First-principles data

Q: What does HSE06+D3 give for rocksalt NbC?
A: The elastic constant C33 is 816 GPa, the elastic constant C44 is 202 GPa and the elastic constant C66 is 202 GPa.
In experiments on it, the C44 is 150 GPa (rock salt, single crystal).

Task: estimate the DFT-PBEsol result for Sr2Zr2Sb2OF2 [I4/mmm].
Answer: elastic constant C33 68.38 GPa, elastic constant C44 39.24 GPa, Poisson's ratio (Hill average) 0.309, longitudinal speed of sound in a polycrystal 4.335 km/s, transverse speed of sound in a polycrystal 2.278 km/s and elastic Debye temperature 275.4 K

Task: estimate the DFT-HSE06 result for Ni2InAuSn2 [P-4m2].
Answer: elastic constant C33 164.8 GPa, elastic constant C44 22.67 GPa, Poisson's ratio (Hill average) 0.366, longitudinal speed of sound in a polycrystal 3.877 km/s, transverse speed of sound in a polycrystal 1.784 km/s and elastic Debye temperature 225.2 K

Task: estimate the vdW-DF-cx result for Pb5Ge3O11 [P3].
Answer: elastic constant C33 92.9 GPa, elastic constant C44 20.0 GPa and elastic constant C66 20.7 GPa
In the lab, it shows a C33 of 93 GPa (298 K, ultrasonic pulse superposition), a C44 of 22.3 GPa (298 K, ultrasonic) and a C66 of 21.1 GPa (298 K, ultrasonic).

Q: What does DFT-PBEsol give for TiPtNiZn [I-4m2]?
A: The elastic constant C33 is 290.3 GPa, the elastic constant C44 is 95.98 GPa and the Poisson's ratio (Hill average) is 0.349.

Task: estimate the DFT-PBEsol result for Mg2La2Sb2O [I4/mmm].
Answer: elastic constant C33 151.3 GPa, elastic constant C44 31.30 GPa, Poisson's ratio (Hill average) 0.256, longitudinal speed of sound in a polycrystal 4.581 km/s, transverse speed of sound in a polycrystal 2.623 km/s and elastic Debye temperature 305.8 K

Q: What does DFT-PBE give for GdVO4 [I41/amd]?
A: The elastic constant C33 is 283 GPa, the elastic constant C44 is 41.7 GPa and the elastic constant C66 is 15.2 GPa.

Task: estimate the DFT-PBEsol result for Ba2CoAgC [P4/mmm].
Answer: elastic constant C33 226.4 GPa, elastic constant C44 10.41 GPa, Poisson's ratio (Hill average) 0.311, longitudinal speed of sound in a polycrystal 3.741 km/s, transverse speed of sound in a polycrystal 1.957 km/s and elastic Debye temperature 226.3 K

Q: What does MS2 give for α-Al2O3 [R-3c]?
A: The elastic constant C33 is 495 GPa, the elastic constant C44 is 149 GPa and the elastic constant C66 is 166 GPa.
As measured, Al2O3 (R-3c) has a C33 of 498.1 GPa (single crystal, 300 K), a C44 of 146 GPa (α (sapphire), single crystal) and a C66 of 167 GPa (trigonal, single crystal).

Q: What does LC-ωPBE give for RbK3Na2Sb2 [P3m1]?
A: The elastic constant C33 is 29.04 GPa, the elastic constant C44 is 8.75 GPa, the Poisson's ratio (Hill average) is 0.230, the longitudinal speed of sound in a polycrystal is 3.401 km/s, the transverse speed of sound in a polycrystal is 2.013 km/s and the elastic Debye temperature is 198.1 K.

Task: estimate the DFT-HSE06 result for braunite (Mn7SiO12).
Answer: elastic constant C33 328 GPa, elastic constant C44 82.1 GPa and elastic constant C66 58.4 GPa

Task: estimate the B3LYP result for ScAlO3 perovskite [Pnma].
Answer: elastic constant C33 411 GPa, elastic constant C44 118 GPa and elastic constant C66 158 GPa